r2SCAN predicts that TaOs₃ (space group Pm3̄m, No. 221) has a shear modulus of 180 GPa and a Young's modulus of 462 GPa.
PBE predicts that CsAg3O2 (space group P-3m1) has a reciprocal of the direction-averaged inverse hole effective mass of 0.769 m_0, a C11 of 26.52 GPa, a C12 of 14.46 GPa, a C13 of 5.31 GPa and a C33 of 11.80 GPa.
r2SCAN gives RbBaNiH₆ (space group F4̄3m, No. 216) a magnetic moment of 0.00 μB per atom.
r2SCAN gives rutile-type RhO₂ a density of states N(E) averaged over approximately EF ± 0.2 eV of 0.619 states/eV per atom.
r2SCAN predicts that TiCrIr2B2 (space group P-62m) has a cell volume per atom of 11.3 A^3/atom.
r²SCAN+rVV10 predicts that LiSc(SO4)2 (space group R3) has an E_f of -2.16 eV per atom.
r2SCAN predicts that BiNbO₄ (space group I4₁/amd, No. 141) has a crystallographic density Dx of 6.46 g cm⁻³, a formation energy with respect to competing phases of 131 meV/atom and an E_coh of 5.52 eV per atom. Experiment gives BiNbO4 (phase not stated) a density of 7.297 g/cm³ (from XRD lattice parameters).
r2SCAN predicts that NaGdRu₄P₄ (space group P4/mmm, No. 123) has a crystallographic density Dx of 7.46 g cm⁻³, a formation energy with respect to competing phases of 2 meV/atom, an E_coh of 5.29 eV per atom and a density of states at the Fermi energy of 0.31 per eV per atom.
r²SCAN+rVV10 predicts that TiNb₂Cd (space group F4̄3m, No. 216) has a magnetic moment of 0.00 μB per atom.
PET-OMat-S (machine-learned potential) gives WMo₅Pt₂ (space group P4̄m2, No. 115) a cell volume per atom of 15.7 A^3/atom.
r2SCAN gives Ni2HfO4 (space group I41/a) a computed minimum direct band gap of 0.28 eV.
PBE predicts that ScFe₂Ge₂ (space group Pbcm, No. 57) has a crystallographic density Dx of 6.98 g cm⁻³, a formation energy with respect to competing phases of -34 meV/atom and an E_coh of 4.74 eV per atom.
r2SCAN gives MgCdS2 (space group Pna21) a magnetic moment of 0.00 μB per atom.
r2SCAN gives CaIn₇Sn (space group P3m1, No. 156) a cell volume per atom of 26.8 A^3/atom.
r2SCAN gives LuNi₂Si₃ (space group I4/mmm, No. 139) a cell volume per atom of 14.5 A^3/atom.
r2SCAN predicts that Ba3SnS4 (space group R3m) has a computed minimum direct band gap of 1.71 eV.
r2SCAN predicts that TiCrSi₄ (space group F222, No. 22) has an E_f of -0.31 eV per atom.
PBE+D3(BJ) gives rock-salt MgS (space group Fm3̄m, No. 225) an E_f of -1.62 eV per atom. In experiments on MgS (Fm-3m), the formation enthalpy is -346 kJ/mol, or -1.79 eV/atom (rock salt).
r²SCAN+rVV10 gives CsCl-type LaAs an E_f of -1.45 eV per atom. When LaAs (NaCl structure, Fm-3m) is measured, the formation enthalpy is -73 kcal/mol.
PBEsol predicts that LiYZn₂ (space group Fm3̄m, No. 225) has a cell volume per atom of 18.3 A^3/atom.
LDA predicts that GeSSe (space group P3m1, No. 156) (-1.5% [0001] uniaxial strain, lateral dimensions fixed) has an E_strain of 0.551 meV/atom and a uniaxial stress (tension positive) of -0.605 GPa.
r2SCAN predicts that Hf2Ta5Pd (space group P4/mmm) has a crystallographic density Dx of 15.42 g cm⁻³, a formation energy with respect to competing phases of 26 meV/atom, an E_coh of 7.25 eV per atom and a density of states at the Fermi energy of 1.03 per eV per atom.
HSE06 gives PN (space group Pnma, No. 62) an E_f of -0.05 eV per atom.
r²SCAN+D4 predicts that GeH₄ (space group I4̄3m, No. 217) has a crystallographic density Dx of 1.73 g cm⁻³ and a formation energy with respect to competing phases of 106 meV/atom.
r²SCAN+rVV10 predicts that LuAcCl₆ (space group P3, No. 143) has a cell volume per atom of 26.7 A^3/atom.
PBEsol predicts that Sn₂Ge (space group Fm3̄m, No. 225) (remark: without LO-TO splitting) has a highest Γ-point phonon frequency of 125 cm⁻¹.
r2SCAN gives LiLa2CuO4 (space group P4/mmm) a clamped-ion dielectric permittivity ε(∞) of 5.20, a lowest optical phonon frequency of 70 cm⁻¹ and a highest Γ-point phonon frequency including LO–TO splitting of 738 cm⁻¹.
r2SCAN gives Ti₅Be₂B₄ (space group Immm, No. 71) a crystallographic density Dx of 4.17 g cm⁻³, a formation energy with respect to competing phases of 30 meV/atom, an E_coh of 5.76 eV per atom and a density of states at the Fermi energy of 0.32 per eV per atom.
r2SCAN predicts that TcMnSb (space group Cm, No. 8) has a crystallographic density Dx of 8.26 g cm⁻³, an E_coh of 3.97 eV per atom and a density of states at the Fermi energy of 0.646 per eV per atom.
r2SCAN gives Yb₅Pb₃ (space group P6₃/mcm, No. 193) an E_f of -0.65 eV per atom. In experiments on Yb5Pb3 (P63/mcm), the formation enthalpy is -462 kJ/mol (298 K, Knudsen effusion mass spectrometry).
r²SCAN+rVV10 gives KCu3O2 (space group P-3m1) a crystallographic density Dx of 4.18 g cm⁻³, a formation energy with respect to competing phases of 76 meV/atom and an E_coh of 3.92 eV per atom.
HSE06 predicts that Ca₅As₆P₂ (space group C2/m, No. 12) has a computed minimum direct band gap of 1.65 eV.